| compound | symmetry | system | theory | remark | result | expt. |
|---|---|---|---|---|---|---|
| GaN | R3m, rhombohedral | - | MVS | - | computed band gap 2.51 eV | GaN (wurtzite, P63mc): band gap 3.4 eV (optical) |
| YPt3Ga4 | P4/mmm | - | DFT (r2SCAN) | - | wavelength (dip in reflectance) 420 nm; reflectance (dip in reflectance) 36 % | - |
| CrAs3 | Im-3, cubic | - | DFT (r2SCAN) | - | field gradient Vzz (Cr) 0.99 ×10²¹ V/m²; field gradient's asymmetry (Cr) 0.00; quadrupole coupling size (Cr) 3.61 MHz; highest NQR line (Cr) 1.80 MHz; field gradient Vzz (As) -21.8 ×10²¹ V/m²; field gradient's asymmetry (As) 0.67 | - |
| Bi2Ni2ZrMg(110) slab | I-42d, tetragonal | 10.9 Å thick layer | hybrid DFT (HSE06) | - | computed band gap 0.20 eV | - |
| IrCeGe3(100) slab | I4mm, tetragonal | 4.4 Å thick layer | DFT (r2SCAN) | - | work function 4.52 eV | - |
| Cs3Mg2Cl7 | I4/mmm | - | hybrid DFT (HSE06) | - | computed least direct gap 6.24 eV; computed band gap with spin-orbit coupling 6.04 eV | - |
| Au4La3 | R-3, rhombohedral | - | DFT (r2SCAN) | - | bulk modulus 75 GPa | - |
| PtNa2TeO6 | P-31c, trigonal | temperature: 300 K | DFT (r2SCAN) | - | frequency below which heat is carried in 100 nm grains (50%) 85 cm-1; frequency below which heat is carried in 100 nm grains (90%) 165 cm-1 | - |
| HgCu2NaCl6 | C2/c, monoclinic | - | r2SCAN+U+rVV10 | - | states at Fermi level with spin-orbit coupling 0.23 per eV per atom | - |
| Co2Sr2O5 | Ima2, orthorhombic | - | r2SCAN+D3 | - | energy of formation -2.14 eV/atom | - |
| OsCa2NaO6 | P2_1/c, monoclinic | - | hybrid DFT (HSE06) | - | computed band gap 1.20 eV | - |
| Ga2ScYO4Se2 | I4mm, tetragonal | - | DFT (r2SCAN) | - | density 5.216 g/cm³; mean distance to the nearest neighbour 2.100 Å; lattice constant a 5.245 Å; lattice constant c 11.46 Å; mean distance from Y to its 4 nearest neighbours 2.287 Å; mean distance from Sc to its 4 nearest neighbours 2.106 Å | - |
| Y2S3 | C2/m, monoclinic | - | DFT (r2SCAN) | - | net moment 0.00 μB/atom | - |
| InScS3 | Cmc2_1, orthorhombic | S_In, growth conditions giving the lowest defect formation energy | r2SCAN+rVV10 with HSE06 band edges | - | formation energy with Fermi level at valence band top (charge +3) 1.26 eV; formation energy with Fermi level at valence band top (charge +1) 0.53 eV; formation energy with Fermi level at valence band top (charge 0) 1.42 eV; formation energy with Fermi level at valence band top (charge -1) 2.55 eV | - |
| ScSbTe3 | Pnma, orthorhombic | V_Sc | r2SCAN+rVV10 with HSE06 band edges | - | zero phonon line (electron capture at charge +1) 0.59 eV; classical barrier to nonradiative capture (electron capture at charge +1) 0.01 eV | - |
| Be3MgSe4 | P-4m2, tetragonal | - | hybrid DFT (HSE06) | - | volume 19.2 Å³/atom | - |
| CaIrPtAl2 | P4/nmm | - | DFT (r2SCAN) | - | computed band gap 0.00 eV | - |
| Cu2SiS3(010) slab | Cmc2_1, orthorhombic | Cu2SiS3-terminated, with Cu2SiS3 beneath | DFT (r2SCAN) | - | surface energy 0.40 J/m2 | - |
| GaAuLaMg | F-43m, cubic | - | DFT (PBEsol) | - | lowest optical phonon at the zone centre (negative if imaginary) 77.10 cm⁻¹ | - |
| Cr5Mn3O16 | Cm, monoclinic | - | hybrid DFT (HSE06) | - | sizes of the largest moments within atomic spheres (Mn) 2.68 μB; sizes of the largest moments within atomic spheres (Cr) 1.83 μB; sizes of the largest moments within atomic spheres (O) 0.12 μB | - |
| omega-Zr | P6/mmm | - | DFT (r2SCAN) | - | permittivity at 633 nm (ε1) 3.4; permittivity at 633 nm (ε2) 26 | - |
| ZnWZr2 | P4/mmm, tetragonal | - | DFT (r2SCAN) | - | electrons per atom (filled shells, Zr 4d) 3.3; band centre from the Fermi level (filled shells, Zr 4d) -1.71 eV; electrons per atom (filled shells, W 5d) 5.1; band centre from the Fermi level (filled shells, W 5d) -1.53 eV; electrons per atom (filled shells, Zn 3d) 9.9; band centre from the Fermi level (filled shells, Zn 3d) -7.11 eV | - |
| AcIrCoO6 | P312 | neutral F interstitial, 27-atom cell | DFT (PBEsol) | doubtful: the average over energy may be far from the value at the Fermi level itself, and can even change the other way | density of states within about 0.4 eV of the Fermi level 0.684 states/eV per atom | - |
| W4NbTa3 | P4/mmm, tetragonal | - | DFT (PBEsol) | - | phonon-limited resistivity at 300 K 5.7 μΩ cm | - |